Formula; Space group; Case; Functional; Remark; Result; experiment
In3PAs2; Pmm2; -; PBEsol; -; calculated bandgap 0.00 eV; In3PAs2 (alloy, F-43m): band gap 0.7 eV (0 K, transmission edge and photoluminescence)
VSn; P6/mmm; under biaxial strain of +2% in the (10-10) plane; r2SCAN; -; calculated bandgap 0.00 eV; -
sulfur trioxide; P21/c; temperature: 300 K; r²SCAN+rVV10; -; median vg of heat-carrying phonons along the κ_max direction 2.4 km/s; -
BaGeTeO6; P-31c; -; r²SCAN shifted to the HSE06 gap; -; "ordinary index no at 589 nm (E ⊥ c) 1.82; refractive index along the c axis at 589 nm 1.79"; -
ordered Ga0.5Al0.5P; P-4m2; under biaxial strain of -1.6% in the (110) plane; PBEsol; -; "lowest ω_opt(Γ) (< 0 if imaginary) 89.35 cm^-1; isotropic average of the lattice thermal conductivity tensor at 300 K 39.71 W/(m·K); lattice contribution to the thermal conductivity normal to the c axis at 300 K 44.73 W/(m·K); lattice thermal conductivity κL along c at 300 K 29.69 W/(m·K); κl,avg (300 K, no isotope scattering) 40.77 W/(m·K)"; -
Ni12GeSb3; P4/mmm; -; r2SCAN; -; "absorption cross section per particle volume (C_abs/V) for a small sphere immersed in water, 400 to 700 nm 20 μm²/μm³; absorption cross section per particle volume (C_abs/V) for a small sphere immersed in water, 700 to 1350 nm 3.0 μm²/μm³"; -
Ag3OsBr6Cl2; C2/m; -; HSE06; -; calculated bandgap 0.36 eV; -
Ca2VO3(AsO4); Cm; electrons; r²SCAN+SOC; The electrons are so heavy that they may hop rather than move in bands, which the calculation assumes; "maximum PF/τ at 300 K 12 ×10¹⁰ W/(m K² s); maximum PF/τ at 600 K 11 ×10¹⁰ W/(m K² s); maximum PF/τ at 900 K 9.2 ×10¹⁰ W/(m K² s)"; -